BaSrHf2O6 in Amm2, No. 38 / r2SCAN+D3(BJ) (remark: doubtful) / calculated electronic band gap: 4.23 eV
BN in P-6m2, sheet, 1 layer / AM05 (remark: doubtful: it includes the strain energy of another functional's geometry) / cleavage energy Ecl: 0.08 J m-2
NaInSe2 in R-3m, No. 166 / DFT (PBEsol) / volume: 23.8 A^3/atom [experiment: volume 23.79 Å³/atom (diffraction)]
BAlN2 in P-4m2, No. 115, ε_biax = -1% in the (001) plane / DFT (PBEsol) (remark: doubtful) / harmonic mean of the directional hole effective masses: 0.715 m0
SrPbTi2O6 in P4/mmm, No. 123, constrained to the SrPbSn2O6 lattice / HSE06 hybrid DFT / calculated minimum direct band gap: 3.168 eV
MgTi2CdC in P3m1, No. 156 / DFT (PBEsol) / ρ(300 K) for 8 nm × 8 nm wire: 22.0 μΩ cm
Ca2BiI in P63/mmc, No. 194, H interstitial defect / r2SCAN+rVV10, against HSE06's band edges / donor transition level below the conduction band minimum: 1.33 eV / defect acceptor level above the valence band edge: 0.31 eV / distance of the deepest charge transition level from the closer band edge: 0.31 eV
beta-lithium nitride / PET-OMAD-S (machine-learned potential) (remark: without LO-TO splitting) / ω_max(Γ): 619 cm⁻¹